A copper atom occupying a magnesium lattice site in MgSO4·H2O (space group C2/c, No. 15) (at the allowed chemical potentials that minimize its formation energy) was studied in r2SCAN with HSE06 band edges, where its formation energy in the -1 charge state with the Fermi level at the valence band maximum equals 4.54 eV.
Within r2SCAN with HSE06 band edges, a vacancy on the zinc sublattice in Zn2GaO2N (space group Cmc21, No. 36) (atomic chemical potentials pinned by the products of host decomposition) is found to have a formation energy in the +1 charge state with the Fermi level at the valence band maximum of 4.96 eV, a formation energy in the -1 charge state with the Fermi level at the valence band maximum of 5.94 eV and a formation energy in the -2 charge state with the Fermi level at the valence band maximum of 8.31 eV.
La3Ge3Si2 (space group Cmcm, No. 63) was studied in r2SCAN, where its lightness in the CIE L*a*b* color space equals 77, its a* equals 2, its colour coordinate b* equals 6 and its chroma in the CIE L*a*b* colour space equals 6.
La4SnSbO (space group Cmcm, No. 63) was studied in r2SCAN+rVV10, where its zz component of the Sn electric-field-gradient tensor in its principal axis system equals 2.81 ×10²¹ V/m², its EFG asymmetry (Sn) equals 0.52, its zz component of the Sb electric-field-gradient tensor in its principal axis system equals -4.89 ×10²¹ V/m², its EFG asymmetry (Sb) equals 0.49, its abs(C_Q) for Sb equals 64.2 MHz and its maximum antimony nuclear quadrupole resonance (NQR) frequency equals 18.5 MHz.
Within r2SCAN+rVV10, Zn5In4Ga4S17 (space group I-4, No. 82) is found to have a mass density of 4.06 g/cm³, an energy relative to competing phases of 46 meV atom⁻¹ and a cohesive energy (E_coh) of 3.61 eV per atom.
Within r2SCAN+rVV10, Cu2BeSnTe4 (space group I-4, No. 82) is found to have a lattice thermal conductivity κ_a at 300 K from r2SCAN BTE calculations of 9.79 W/(m·K), a r2SCAN lattice thermal conductivity κ_L in the b direction at 300 K from the phonon Boltzmann equation of 9.79 W/(m·K), a κ_L along c at 300 K (r2SCAN-BTE) of 8.34 W/(m·K), a phonon mean-free-path at a normalised accumulated thermal conductivity of 0.5 at 300 K (Peierls–Boltzmann equation, r²SCAN) of 130.7 nm, an isotope-pure κ_ph at T = 300 K, averaged over directions (BTE, r2SCAN) of 9.56 W/(m·K) and a relative weight of four-phonon processes in the scattering of heat-conducting phonons at 300 K (r2SCAN Boltzmann transport) of 14.0 %.
Within r2SCAN+rVV10, C4H2Cl2N2 (space group P21/c, No. 14) is found to have an average Bader volume of C of 8.7 Å³, an average Bader volume of H of 5.7 Å³, an average Bader volume of N of 15.2 Å³ and an average Bader volume of Cl of 29.5 Å³.
Within r2SCAN, Ru-99 Moessbauer spectrometry of YRu2RhB (space group P4/mmm, No. 123) is found to have a Ru Mössbauer shift δ (w.r.t. Ru metal) of -0.27 mm/s, a Mössbauer quadrupole coupling of ruthenium of -0.79 mm/s, a zz component of the Ru electric-field-gradient tensor in its principal axis system of -10.2 ×10²¹ V/m² and an EFG asymmetry (Ru) of 0.29.
P-type carriers in Ca3BN3 (space group P4/mmm, No. 123) was studied in r2SCAN+SOC (remark: The undoped crystal's own electrons and holes change the coefficient by 10 μV/K or more up to 10¹⁸ per cm³ at 900 K, and the second set's often at heavier doping and lower temperature too. Those values hang on the gap, and on giving electrons and holes the same relaxation time. r2SCAN usually makes a gap too narrow. HSE06 gives these bands a gap of 1.32 eV), where its Seebeck coefficient (1e+18 cm⁻³ doping, 600 K) equals 662 μV K⁻¹, its Seebeck coefficient (1e+19 cm⁻³ doping, 600 K) equals 465 μV K⁻¹, its Seebeck coefficient (1e+20 cm⁻³ doping, 600 K) equals 267 μV K⁻¹ and its Seebeck coefficient (1e+21 cm⁻³ doping, 600 K) equals 81 μV K⁻¹.
La6AuAs5 (space group C2/m) was studied in r2SCAN+rVV10, where its mean interband ε″ (800–2500 nm) equals 9.8.
SnHfS4 (space group R3m, No. 160) was studied in r2SCAN+rVV10, where its hole conductivity effective mass (directional harmonic mean) equals 0.614 m_0.
AmPd2 (space group Fd-3m) was studied in r2SCAN, where its plasma energy ħω_p equals 2.75 eV, its RMS Fermi velocity equals 3.06 ×10⁵ m/s, its figure of merit ρ_0λ equals 23.3 ×10⁻¹⁶ Ω m² and its spin polarization of the current equals 20 %.
Os(0001) on RuO2(101) (rutile structure) was studied in r2SCAN+rVV10, where its separation work equals 2.97 J m-2, its W_ad (capped at 2γ_metal) equals 2.97 J m-2, its Young contact angle θ_Y equals 101 deg and its interfacial distance equals 1.68 Å.
Within SG4, C14H14I6Sn (space group Cc, No. 9) is found to have an average volume per atom of 17.9 Å³ per atom. Experiment gives it a volume of 16.88 Å³/atom (300 K, diffraction).
Within r2SCAN+rVV10, rock salt ZnS (spin polarisation off) is found to have a calculated bandgap of 0.11 eV. In the lab, ZnS (β (cubic)) shows a band gap of 3.6 eV (direct).
Within r2SCAN+U, Ni2PdF6 (space group P42/mnm, No. 136) (for T = 300 K) is found to have a heat-carrier mean free path (median) of 24 nm, a median velocity of the phonons responsible for heat conduction of 2.5 km s⁻¹ and a thermal-conductivity-weighted median phonon lifetime of 8.7 ps.
Within r2SCAN+rVV10, Zn3AsI2Cl (space group Pm, No. 6) is found to have an electron effective mass of 0.23 m_0.
sodalite-type Ca4Al6WO16 (space group I-43m, No. 217) was studied in r2SCAN, where its d_NN(Al–O) equals 1.74 Å, its d_NN(W–O) equals 1.77 Å and its d_NN(Ca–O) equals 2.28 Å.
Within an NMR calculation (GIPAW in r2SCAN-L, calibrated on measured shifts), K2C2O4 (space group Pbam) is found to have a mean isotropic ¹³C chemical shift δ_iso of 168.1 ppm.
Within r2SCAN, Ba6Au3Sb (space group P21/m, No. 11) is found to have a zz component of the Sb electric-field-gradient tensor in its principal axis system of -4.67 ×10²¹ V/m², an EFG asymmetry (Sb) of 0.36, an abs(C_Q) for Sb of 61.3 MHz and a maximum antimony nuclear quadrupole resonance (NQR) frequency of 18.0 MHz.
A neutral vacancy on the phosphorus sublattice in Cs2PtP2 (space group Cmcm, No. 63) (supercell size: 30 atoms, reference: pure elements) was studied in PBEsol, where its formation energy E_f equals 1.81 eV.
A nitrogen atom occupying an oxygen lattice site in BaZnTe2O7 (space group Ama2, No. 40) (4b position, fractional coordinates 0.25, 0.48, 0.97) was studied in r2SCAN with HSE06 band edges, where its zero-phonon transition energy for hole capture by the q = -1 defect equals 1.87 eV and its classical barrier for nonradiative hole capture in charge state -1 equals 0.12 eV.
La8As4PS3 (space group R-3m, No. 166) was studied in r2SCAN+rVV10, where its average La Bader charge equals 1.65 e, its average As Bader charge equals -1.74 e, its average P Bader charge equals -1.81 e and its average S Bader charge equals -1.48 e.
NbMoNi14 (space group P4/mmm) was studied in r2SCAN, where its per-atom electron population of the occupied Nb(4d) states equals 4.4, its occupied Nb 4d band center relative to the Fermi level equals -3.66 eV, its per-atom electron population of the occupied Mo(4d) states equals 5.4, its occupied Mo 4d band center relative to the Fermi level equals -3.62 eV, its per-atom electron population of the occupied Ni(3d) states equals 8.8 and its occupied Ni 3d band center relative to the Fermi level equals -2.18 eV.
V5Ge3 (space group I4/mcm, No. 140) was studied in HSEsol, where its V spin moment equals 1.63 μ_B.
Within r2SCAN, ZrAuAl2 (space group Cmcm, No. 63) is found to have a ρλ along the worst axis of 20.4 ×10⁻¹⁶ Ω m².
Within r2SCAN, ZrGe (space group Pnma, No. 62) is found to have a 0 K compliance matrix element S11 of 6.63 1/TPa, a 0 K compliance matrix element S22 of 6.84 1/TPa, a 0 K compliance matrix element S33 of 4.41 1/TPa, a 0 K compliance matrix element S12 of -2.99 1/TPa, a 0 K compliance matrix element S13 of -0.97 1/TPa and a 0 K compliance matrix element S23 of -1.10 1/TPa.
hcp Dy (space group P63/mmc, No. 194) was studied in r2SCAN, where its per-atom electron population of the occupied Dy(5d) states equals 2.1 and its occupied Dy 5d band center relative to the Fermi level equals -1.03 eV.
Within r2SCAN, Nb2FeSi3 (space group P63/mmc) is found to have a calculated bandgap of 0.00 eV.
Within r2SCAN shifted to the HSE06 gap, LiErSe2 (space group R-3m, No. 166) (remark: 4f levels left out) is found to have a calculated absorption onset relative to the band gap of 1.30 eV, a direct absorption onset at α = 10 μm⁻¹ of 3.74 eV, an absorption coefficient at 589 nm from direct transitions of 0.00 per μm and an ideal solar conversion efficiency of a 0.5 micron thick PV cell without phonon-assisted absorption of 0.3 %.
Within r2SCAN, In3Ga2PAs4 (space group Imm2, No. 44) is found to have an electron effective mass of 0.03 m_0.
CoGaGe (space group P4/nmm) was studied in r2SCAN, where its rms displacement of Co along c at 298 K equals 0.076 Å, its root mean square atomic displacement (Co, ⊥ c, 298 K) equals 0.070 Å, its rms displacement of Ga along c at 298 K equals 0.066 Å, its root mean square atomic displacement (Ga, ⊥ c, 298 K) equals 0.080 Å, its rms displacement of Ge along c at 298 K equals 0.063 Å and its root mean square atomic displacement (Ge, ⊥ c, 298 K) equals 0.074 Å.